* In2NaKBr8 in I-4m2: r²SCAN+rVV10 3p orbital population per K atom (occupied states) 6.0, centroid of the occupied K 3p PDOS (E_VBM = 0) -11.57 eV, 5s orbital population per In atom (occupied states) 0.9, centroid of the occupied In 5s PDOS (E_VBM = 0) -5.52 eV, 5p orbital population per In atom (occupied states) 1.4, 4p orbital population per Br atom (occupied states) 5.4
* MnS in Cmc21, N(S) defect, substituted fraction x = 1/16: DFT-LDA (remark: doubtful: it includes the strain energy of another functional's geometry) substitutional energy 0.4 eV
* HfV4O6 in P-31m: r²SCAN+U calculated bandgap energy 2.3 eV
* Al2Pt5U in I4/mmm: HSE06 hybrid DFT net spin moment 0.3 μ_B/atom
* Al4Ta2Ca in I4/mmm: r2SCAN meta-GGA average volume per atom 19 Å^3/atom
* ThRu2GeSi in I4mm: r2SCAN meta-GGA formation energy from the elements -0.9 eV atom⁻¹
* Sr4MnFe3O12 in Im-3m: r²SCAN+U shear modulus 103 GPa, elastic modulus 254 GPa, Poisson's ratio (μ) 0.23, ρ 5.59 g/cm^3, bulk modulus −V(∂P/∂V) 160 GPa, universal elastic anisotropy index 0.05
* SiPN3 in P21: r2SCAN meta-GGA distance to the convex hull 10 meV atom⁻¹, E_coh per atom 5.30 eV atom⁻¹, ρ 3.00 g/cm^3
* RbNa3Ag2Sb2 in Pm: r²SCAN+rVV10 average net Bader charge per Rb atom 0.69 e, average net Bader charge per Na atom 0.81 e, average net Bader charge per Ag atom -0.33 e, average net Bader charge per Sb atom -1.24 e
* In2Ti6Si in P-62m: r2SCAN meta-GGA principal EFG component V_zz at the In site 18.2 ×10²¹ V/m², η_Q(In) 0.06, In NQCC (absolute value) 340 MHz, highest pure quadrupole resonance frequency of indium 56.6 MHz, principal EFG component V_zz at the Si site 0.05 ×10²¹ V/m², η_Q(Si) 0.20
* Ru3Mg2O8 in C2/m: r2SCAN meta-GGA energy relative to the most stable decomposition products 103 meV atom⁻¹
* TiZr2Si2 in P4/mbm: PET-OMAD-S (machine-learned potential) average volume per atom 17 Å^3/atom
* MoTa in P21/m: r2SCAN meta-GGA ε_2 at 3 eV excluding the intraband (Drude) term 22, ε_2 at 5 eV excluding the intraband (Drude) term 19
* Pb3Pd2RhY2Yb in Amm2: r2SCAN meta-GGA ρλ figure of merit along the worst transport axis 45.4 ×10⁻¹⁶ Ω m²
* Ag2SbGaTe4 in C2: HSE06 hybrid DFT calculated bandgap energy 0.9 eV
* VTi3C2P2 in P-6m2, 20% unlike-species pairs, P-6m2 ordering: PBEsol+DMFT long-time d-shell moment in the paramagnet (maximum over sites) 0.177 μ_B, maximum instantaneous local moment of a d shell 1.785 μ_B, ratio of the quasiparticle effective mass to the band mass 1.138
* Cs2SnP2 in Ibam: r²SCAN+rVV10 average QTAIM atomic volume of Cs 41.1 Å³, average QTAIM atomic volume of Sn 20.8 Å³, average QTAIM atomic volume of P 40.0 Å³
* Fe10Mo2Sm in Immm: r2SCAN meta-GGA (remark: 4f moments left out) net spin moment 1.8 μ_B/atom; vs measured: Fe10Mo2Sm (alloy, I4/mmm): saturation moment per atom = 1.045 μB (4.2 K, magnetization against field)
* Zn2MgS3 in Cmc21: r2SCAN meta-GGA highest piezoelectric coupling k² for thickness-longitudinal vibration 1.3 %, largest d_33 over all crystal orientations 4.5 pC/N, maximum longitudinal piezoelectric constant e_33 0.34 C/m², largest transverse piezoelectric stress coefficient e31,f of a film clamped in plane 0.32 C/m², maximum longitudinal piezoelectric voltage coefficient 60.9 mV m/N, maximum energy harvesting figure of merit e31,f²/ε 1.4 GPa
* Cd4MgTe5 in I-4m2, Cd(i) defect: r²SCAN+rVV10 with HSE06 band edges (remark: further charges may be stable) full width at half maximum of the emission band at 300 K for hole capture at charge +1 0.29 eV
* Ba2TeSe5 in Pmmn: HSE06 hybrid DFT calculated bandgap energy 1.9 eV
* CoPtO2 in R-3m: r2SCAN meta-GGA shear modulus 118 GPa, elastic modulus 308 GPa
* Pd2Ni2TiZr2As4 in Pm, n-type carriers: r²SCAN+SOC (remark: The undoped crystal's own electrons and holes change the coefficient by 10 μV/K or more up to 10²¹ per cm³ at 300 K, up to 10²¹ at 600 K and up to 10²¹ at 900 K, and the second set's often at heavier doping and lower temperature too. Those values hang on the overlap, and on giving electrons and holes the same relaxation time. r2SCAN can close a real gap. HSE06 gives these bands no gap) S at carrier concentration 1e+18 cm⁻³ and T = 300 K -1 uV/K, S at carrier concentration 1e+19 cm⁻³ and T = 300 K -2 uV/K, S at carrier concentration 1e+20 cm⁻³ and T = 300 K -11 uV/K, S at carrier concentration 1e+21 cm⁻³ and T = 300 K -59 uV/K
* TlPO3 in P21/c: r2SCAN meta-GGA formation energy from the elements -2.0 eV atom⁻¹